{"compound": "BaAg6Al4", "space_group": "P-6m2, no. 187", "method": "r2SCAN meta-GGA", "theoretical Eg [eV]": 0.0}
{"compound": "YAl3Cl12", "space_group": "P3_112, no. 151", "system": "(10-12) surface, top layer Cl, then 2 Cl, from the bulk band edges", "method": "HSE06 hybrid DFT", "surface electron affinity (EA) [eV]": 3.5}
{"compound": "C2H9B7Sb2", "space_group": "Pna2_1, no. 33", "method": "r2SCAN+rVV10", "volume per atom [Å^3/atom]": 11, "observed": "volume 11.20 Å³/atom (150 K, diffraction)"}
{"compound": "YScAs2", "space_group": "P4/mmm, no. 123", "method": "r2SCAN meta-GGA", "400–700 nm absorption cross section per volume of a sphere in water in the small-particle limit [μm²/μm³]": 13, "700–1350 nm absorption cross section per volume of a sphere in water in the small-particle limit [μm²/μm³]": 3.8}
{"compound": "Rb2UTe3", "space_group": "C2/m", "method": "r2SCAN+rVV10 shifted to the HSE06 gap", "n∞": 2.34, "optical dielectric constant": 5.45, "refractive index at a wavelength of 589 nm": 2.56, "birefringence Δn at long wavelengths": 0.152, "refractive-index anisotropy at 589 nm": 0.198, "threshold energy for direct absorption of 1 per micrometer [eV]": 2.01}
{"compound": "BaMg2GeSi", "space_group": "I4mm, no. 107", "method": "r2SCAN meta-GGA", "5p-projected electron count per Ba site in the occupied bands": 6.0, "barycentre of the filled part of the Ba 5p band referenced to the Fermi energy [eV]": -13.98, "4s-projected electron count per Ge site in the occupied bands": 1.6, "barycentre of the filled part of the Ge 4s band referenced to the Fermi energy [eV]": -8.69, "4p-projected electron count per Ge site in the occupied bands": 4.1, "barycentre of the filled part of the Ge 4p band referenced to the Fermi energy [eV]": -2.44}
{"compound": "MgMnGe2O6", "space_group": "C2/c, no. 15", "system": "T = 600 K", "method": "r2SCAN+U", "force from third-order IFCs as % of that from second-order IFCs at classical thermal displacements": 22, "percentage contribution of four-phonon processes to the scattering of heat-carrying phonons": 9, "tunnelling contribution as a percentage of thermal conductivity": 17}
{"compound": "AlGeP", "space_group": "P3m1, no. 156", "method": "HSE06+SOC", "intrinsic conductivity per unit relaxation time (σ/τ) at T = 600 K [×10¹⁸ per Ω m s]": 6.9e-05, "intrinsic conductivity per unit relaxation time (σ/τ) at T = 900 K [×10¹⁸ per Ω m s]": 0.0061}
{"compound": "In2GaAuO6", "space_group": "P-1", "method": "DFT (PBEsol)", "softest optical mode frequency at q = 0 (negative if unstable) [cm^-1]": 94.32, "relative permittivity εr (electronic contribution, averaged over directions)": 6.087, "isotropically averaged refractive index n(λ → ∞)": 2.467}
{"compound": "Co6PdPt", "space_group": "Fm-3m, no. 225", "system": "double counting: fixed, bands: pbesol, kelvin: 600", "method": "PBEsol+DMFT at 600 K with a fixed double counting", "proportion of states on the magnetic ions at the poorer edge of the DMFT band gap, defined as 0 if the gap is absent or set by a broad band [%]": 0.00}
{"compound": "VS2", "space_group": "P-3m1, no. 164", "method": "PBEsol+DMFT", "max. long-lived d moment (PM state) [Bohr magnetons]": 0.351, "largest equal-time local magnetic moment of any d shell [Bohr magnetons]": 1.821, "quasiparticle mass enhancement": 1.356}
{"compound": "K4MgW3O12", "space_group": "P-1, no. 2", "method": "r2SCAN meta-GGA", "theoretical logarithmic volume derivative of the minimum direct bandgap [eV]": -1.71, "bulk modulus B [GPa]": 24.9}
{"compound": "CaIrZnIn", "space_group": "Cmc2_1, no. 36", "method": "r2SCAN meta-GGA", "5p-projected electron count per In site in the occupied bands": 2.6, "barycentre of the filled part of the In 5p band referenced to the Fermi energy [eV]": -2.81}
{"compound": "MgEr/SiGe (100) interface", "method": "r2SCAN meta-GGA", "interface energy per unit area [J m-2]": -1.66}
{"compound": "In2CrVO6", "space_group": "R3, no. 146", "system": "T = 300 K", "method": "r2SCAN+U", "phonon frequency at 50% of cumulative κ_lat (grain size 100 nm) [cm^-1]": 89, "phonon frequency at 90% of cumulative κ_lat (grain size 100 nm) [cm^-1]": 244}
{"compound": "RbCuTe", "space_group": "P-6m2, no. 187", "method": "r2SCAN+rVV10", "electron effective mass m* [m_0]": 0.16}
{"compound": "TiNb2C3", "space_group": "C2/m, no. 12", "method": "r2SCAN meta-GGA", "compression modulus [GPa]": 296}
{"compound": "Mo19O48", "space_group": "P2", "method": "r2SCAN+U", "mass density [g/cm3]": 3.56, "ΔE vs. competing phases [meV per atom]": 45}
{"compound": "Ca3MgGa", "space_group": "Pm-3m, no. 221", "method": "r2SCAN meta-GGA", "Ga NQCC (absolute value) [MHz]": 35.9, "highest Ga NQR frequency [MHz]": 18.0}
{"compound": "Ca4Ga3Si", "space_group": "Pmm2, no. 25", "method": "r2SCAN meta-GGA", "absorptive part of the interband relative permittivity at 3 eV": 10, "absorptive part of the interband relative permittivity at 5 eV": 6.4}
{"compound": "L21 ScAu2Al", "system": "(110) surface, d_slab = 11.5 Å", "method": "rev-vdW-DF2", "density of states within about 0.2 eV of the Fermi energy [states/eV per atom]": 0.519}
{"compound": "TiVO4", "space_group": "C2/m, no. 12", "method": "r2SCAN-L", "remark": "doubtful: it includes the strain energy of another functional's geometry", "formation enthalpy [eV/atom]": -2.9}
{"compound": "InGaZnO4", "space_group": "P2/m, no. 10", "system": "pair made of a Sn atom occupying a Ga lattice site and a vacancy on the In sublattice, chemically ordered alloy", "method": "HSE06 hybrid DFT", "remark": "Sn_Ga–v_In(0) can rearrange into a lower defect; Sn_Ga–v_In(-1) can rearrange into a lower defect; Sn_Ga–v_In can rearrange into a lower defect", "metastable acceptor ionization energy (0/-) [eV]": 1.00, "metastable transition level ε(0/-) measured down from the CBM [eV]": 1.98}
{"compound": "K2MgNiF6", "space_group": "P4/mmm, no. 123", "method": "r2SCAN+U", "Mg–F nearest-neighbor distance [Å]": 1.98, "Ni–F nearest-neighbor distance [Å]": 2.00, "K–F nearest-neighbor distance [Å]": 2.81}
{"compound": "Ba3Ir(CN)3", "space_group": "P6_3/m, no. 176", "system": "vacancy on the N sublattice, optimal growth conditions for forming the defect", "method": "r2SCAN with HSE06 band edges", "E_f(q = -1, EF = E_VBM) [eV]": 2.29}
{"compound": "AgMn3O8", "space_group": "C2/m", "method": "r2SCAN+U", "average self-force constant of Ag [N/m]": 139, "average self-force constant of Mn [N/m]": 537, "average self-force constant of O [N/m]": 204}
{"compound": "LaNbO4", "space_group": "I41/a", "system": "F on O's site", "method": "r2SCAN with HSE06 band edges", "300 K emission peak width (FWHM) for capture of a VBM hole by the 0 charge state [eV]": 0.66}
{"compound": "Hf2Ta2C3", "space_group": "C2/m, no. 12", "method": "r2SCAN meta-GGA", "remark": "−1.45 eV on another face", "H adsorption energy (r2SCAN) [eV]": -0.858}
{"compound": "MgS", "space_group": "R3m", "system": "interstitial Li", "method": "HSE06 hybrid DFT", "transition level ε(+/0) measured from the VBM [eV]": 4.43, "donor ionization energy (+/0) [eV]": 0.10}
{"compound": "Y4Cu3Ag", "space_group": "Pmmm", "method": "r2SCAN meta-GGA", "CIELAB lightness L*": 69, "CIELAB a* (+ red, − green)": 3, "b*": 6, "C*": 7}
{"compound": "Sb3Ga2N4As", "space_group": "R3m, no. 160", "method": "DFT (PBEsol)", "volume per atom [Å^3/atom]": 18}
{"compound": "Pd2TiSi", "space_group": "Cmcm", "method": "r2SCAN meta-GGA", "volume per atom [Å^3/atom]": 15}